Computed values

Task: estimate the a hybrid's calculation of manganese's light (HSE06 ΔSCF on r2SCAN+U's structure, scaled to measurement) result for Sr4Zn3F14 (P-62m).
Answer: Eem(Mn²⁺) 2.07 eV